First-principles data

* ZnBe3Te4 (zinc beryllium telluride) (P-43m): DFT-r2SCAN volume 24.1 Å³/atom
* Ba2FeScAsO3 (P4/nmm): DFT-r2SCAN volume 18.1 Å³/atom
* CdGe(PO4)2 (C2/m): DFT-r2SCAN volume 11.4 Å³/atom
* Sr-Zr-Ti-Ir compound SrZrTiIr2 (I-4m2): DFT-r2SCAN volume 21.7 Å³/atom
* Bi2Re3O12 (bismuth rhenium oxide) (P4/mmm): DFT-r2SCAN volume 13.1 Å³/atom
* Ba5Sb2P (C2/c): r²SCAN+rVV10 volume 42.4 Å³/atom
* C14H18Br2I2N2 (P-1): r²SCAN+rVV10 volume 11.8 Å³/atom; vs experimental value: volume = 12.17 Å³/atom (120 K, diffraction)
* Y2Pt3ZnSi4 (P-4m2): DFT-r2SCAN volume 17.1 Å³/atom